Computed values

Within r²SCAN+rVV10, C:H glass (20 at.% H, 2.796 g/cc) (remark: a learned potential made the glass; the glass is under strong stress; this method failed its lab check; its conductivities tend to be low) is found to have an Allen–Feldman thermal conductivity κAF at T = 100 K of 0.437 W/(m K), an Allen–Feldman thermal conductivity κAF at T = 150 K of 0.837 W/(m K), an Allen–Feldman thermal conductivity κAF at T = 200 K of 1.25 W/(m K), an Allen–Feldman thermal conductivity κAF at T = 250 K of 1.63 W/(m K), an Allen–Feldman thermal conductivity κAF at T = 400 K of 2.47 W/(m K) and an Allen–Feldman thermal conductivity κAF at T = 500 K of 2.82 W/(m K).
LiCa3OsO6 in R-3c, #167 was studied in r2SCAN, where its single-axis rms displacement u_rms (Li, 0 K) equals 0.099 Å, its single-axis rms displacement u_rms (Ca, 0 K) equals 0.047 Å, its single-axis rms displacement u_rms (Os, 0 K) equals 0.026 Å and its single-axis rms displacement u_rms (O, 0 K) equals 0.060 Å.
Within r²SCAN with spin–orbit coupling, electrons in AuSnAs in C2 (remark: The undoped crystal's own electrons and holes change the coefficient by 10 μV/K or more up to 10¹⁹ per cm³ at 300 K, up to 10²⁰ at 600 K and up to 10²⁰ at 900 K, and the second set's often at heavier doping and lower temperature too. Those values hang on the gap, and on giving electrons and holes the same relaxation time. r2SCAN usually makes a gap too narrow. HSE06 gives these bands a gap of 0.14 eV) is found to have a Seebeck coefficient α for a doping density of 1e+18/cm³ at room temperature of -90 uV/K, a Seebeck coefficient α for a doping density of 1e+19/cm³ at room temperature of -200 uV/K, a Seebeck coefficient α for a doping density of 1e+20/cm³ at room temperature of -123 uV/K and a Seebeck coefficient α for a doping density of 1e+21/cm³ at room temperature of -41 uV/K.
Na3Li(SO4)2·6H2O in R3c, #161 was studied in LDA, where its heat of formation equals -1.65 eV per atom.
Cs2Gd6N2Te7 in C2/m, #12 (evaluated at temperature T = 300 K) was studied in r²SCAN+rVV10, where its 100 × F_cubic/F_harmonic at classical thermal displacements equals 18, its four-phonon scattering as a percentage of all scattering of heat-carrying phonons equals 15 and its off-diagonal contribution to lattice thermal conductivity in percent equals 10.
TlTm(SO4)2 in C2/m, #12 was studied in r2SCAN, where its energy offset between the first and second valence bands equals 0.01 eV.
Within r²SCAN+U, MgNiGe2O6 in C2/c, #15 is found to have a magnitude of the Ni quadrupole coupling constant of 2.95 MHz, a highest nuclear quadrupole resonance frequency of nickel of 1.48 MHz, an electric field gradient Vzz at Ge of -9.79 ×10²¹ V/m², a (Vxx − Vyy)/Vzz at the Ge site of 0.70, a magnitude of the Ge quadrupole coupling constant of 46.4 MHz and a highest nuclear quadrupole resonance frequency of germanium of 7.42 MHz.
Within PBE0, the O_{i}–Si_{La} center in A-La2O3 (remark: the host may rearrange around Si_La–O_i(-3)) is found to have a complex binding energy (Si_{La}⁻¹ + O_{i}⁻² ⇌ (Si_{La}–O_{i})⁻³, energy released on pairing) of 0.56 eV.
CoAl(BO3)2 in R-3, #148 was studied in HSEsol, where its calculated minimum direct energy gap equals 4.40 eV, its theoretical density equals 4.41 g/cm³ and its ΔE vs. competing phases equals 34 meV atom⁻¹.
Within r2SCAN, Ag2AlCr2S6 in C2/m (at 300 K) is found to have an a-axis lattice thermal conductivity of a single 100 nm grain of 4.5 W/(m K), an intragrain lattice thermal conductivity along b for a grain size of 100 nm of 3.3 W/(m K) and an intragrain lattice thermal conductivity along c for a grain size of 100 nm of 4.5 W/(m K).
Within r2SCAN, LiSrCeS3 in Pnma, #62 is found to have an electron effective mass mn* (density of states) of 2.3 m₀, an effective density of states at the conduction band edge at room temperature of 8.6e+19 cm^-3, a splitting between the lowest CB and the next like-spin CB of 0.00 eV, a m*_DOS,h of 31 m₀, an effective valence band density of states (300 K) of 4.3e+21 cm^-3 and an E(VB) − E(VB−1) in the spin channel of the valence-band maximum of 0.00 eV.
Pm6TcO12 in R-3, #148 was studied in HSE06 (remark: 4f moments left out), where its largest magnitude of the magnetisation integrated over one Tc-centred atomic sphere equals 0.58 μB.
Within r2SCAN, B2 ZrCu is found to have a real part ε1 of the complex permittivity for 633 nm light of -2.6 and an imaginary part of the relative permittivity at 633 nm of 13.
A (001)-oriented surface of CuWO4 in P-1, #2 (top layer O, then Cu, from the bulk band edges) was studied in r2SCAN, where its valence band maximum below the vacuum level equals 6.62 eV.
Experimentally, Ni0.5Pt0.5 (alloy, Fm-3m) has a saturation moment per atom of 0.22 μB (average moment per atom). Within r2SCAN, NiPt in P2/m, #10 is found to have a total magnetic moment per atom of 0.59 μB per atom.
Within r²SCAN+rVV10, Zr-Y-O glass (cation ratio Zr:Y = 81:19) (remark: a learned potential made the glass) is found to have a glass-limit thermal conductivity at room temperature from Cahill's formula of 1.0 W/(m K), a Cahill–Pohl κ_min(T → ∞) of 1.2 W/(m K), a longitudinal sound velocity of 5.87 km/s and a shear wave speed of 3.03 km/s.
Within r2SCAN, SrTeO4 in P2/c, #13 is found to have a hole eff. mass (17° from [101]) of 1.4 m₀, a hole eff. mass (19° from [10−1]) of 5.5 m₀ and a b-axis hole mass mh,b of 8.0 m₀.
Cu2ZnSiTe3S in Cm, #8 was studied in r2SCAN, where its electron effective mass mn* (density of states) equals 0.27 m₀, its effective density of states at the conduction band edge at room temperature equals 3.5e+18 cm^-3, its energy offset of the second conduction band from the first equals 1.26 eV, its hole effective mass mh* equals 0.42 m₀, its m*_DOS,h equals 0.77 m₀ and its effective valence band density of states (300 K) equals 1.7e+19 cm^-3.
SrCaCuO3 in C2/m was studied in r2SCAN, where its root mean square displacement (RMSD) of Cu along the crystallographic a axis at 298 K equals 0.064 Å, its root-mean-square displacement of copper atoms along b at 298 K equals 0.059 Å, its Cu c-axis RMS displacement at 298 K equals 0.082 Å, its root mean square displacement (RMSD) of O along the crystallographic a axis at 298 K equals 0.075 Å, its root-mean-square displacement of oxygen atoms along b at 298 K equals 0.078 Å and its O c-axis RMS displacement at 298 K equals 0.096 Å.
Within PBEsol, Co3Pt4Cu in P4/mmm, #123 is found to have a heat of formation of -0.09 eV per atom.
Within HSE06, a (10-10)-oriented film of Hf3RhCo2Al3 (around 12 Å in thickness, indices relative to the ordered structure's axes, outermost Hf exchanged for Nb) is found to have a calculated band gap of 0.00 eV.
Within r2SCAN, Au3Cd5 in I4/mcm, #140 is found to have a n(Au 5d) per atom summed over filled states of 9.8, an occupied Au 5d band center relative to the Fermi level of -4.91 eV, a n(Cd 4d) per atom summed over filled states of 10 and an occupied Cd 4d band center relative to the Fermi level of -9.43 eV.
Within WC, Nb2Pd2Pt in Cmcm, #63 is found to have a density of states within about 0.4 eV of the Fermi energy of 0.745 states/eV per atom.
A V_{O} center in Ca2LaNbO6 in Pc, #7 (Wyckoff position 2a (0.39, 0.43, 0.19)) was studied in r²SCAN with HSE06 band edges (remark: further charges may be stable), where its charge-state transition level (+2/+1) referenced to the VBM equals 3.54 eV, its charge-state transition level (+2/+1) under the CBM equals 1.56 eV, its charge-state transition level (+1/0) referenced to the VBM equals 4.22 eV and its donor ionization energy (+1/0) equals 0.88 eV.